r²SCAN with HSE06 band edges predicts that v_O in Bi2GaO6Sc in P21/c (crystallographic site 4e at (0.15, 0.19, 0.45), synthesis conditions most favoring the defect) (remark: further charges may be stable) has a formation energy in the +2 charge state with the Fermi level at the valence band maximum of -2.57 eV, a formation energy in the +1 charge state with the Fermi level at the valence band maximum of 0.11 eV, a formation energy in the 0 charge state with the Fermi level at the valence band maximum of 2.52 eV, a formation energy in the -1 charge state with the Fermi level at the valence band maximum of 5.35 eV and a formation energy in the -2 charge state with the Fermi level at the valence band maximum of 7.80 eV.
r²SCAN gives NiSn2Y in Cmcm a Drude plasma energy ħΩ_p of 4.09 eV, a r.m.s. Fermi speed of 5.91 ×10⁵ m/s, a bulk resistivity × electron mean free path of 18.8 ×10⁻¹⁶ Ω m², a smallest intraband plasma frequency of 3.36 eV, an ωp,max of 4.45 eV and a ρ0λ along the best axis of 16.0 ×10⁻¹⁶ Ω m².
r²SCAN+U gives O5SiV2 in Fddd (at T = 600 K) a cubic force at classical thermal amplitudes (% of harmonic) of 20, a 100 × τ_4ph⁻¹/τ_total⁻¹ for heat-carrying modes of 13 and a percentage of κ_lat carried by phonon coherences of 18.
r²SCAN gives Rb2NaNiF6 in Fm-3m (remark: doubtful: the run may have ended in a false, metastable or unconverged electronic or spin state) a unit-cell parameter a of 8.368 angstrom, a D_calc of 4.155 g/cc, an avg. NN distance rNN of 2.159 angstrom and a minimum atomic pair distance r_min of 1.912 angstrom. In experiments on Rb2NaNiF6 (Fm-3m), a = 8.37 Å (powder).
r²SCAN predicts that Al2Mg3N4 in C2/c has a vibrational contribution to the free energy at 50 K of 81 meV/atom, a vibrational contribution to the free energy at 100 K of 81 meV/atom, a vibrational contribution to the free energy at 200 K of 76 meV/atom, a vibrational contribution to the free energy at 298 K of 65 meV/atom, a vibrational contribution to the free energy at 600 K of -2 meV/atom and a vibrational contribution to the free energy at 1000 K of -144 meV/atom.
r²SCAN gives Al2AsP in P-6m2 ((3+3) SL) a calculated E_gap of 0.00 eV.
r²SCAN predicts that CuSi2W in C2/m has a D_calc of 9.74 g/cc, a decomposition energy ΔEd (compound minus competing phases) of 29 meV/atom, a cohesive energy of 5.50 eV/atom and a total density of states (TDOS) at EF of 0.17 per eV per atom.
r²SCAN gives Pt2ScZn4 in P42/mnm a real part of the dielectric function at 633 nm of -6.7 and an imaginary part of the dielectric constant at a wavelength of 633 nm of 17.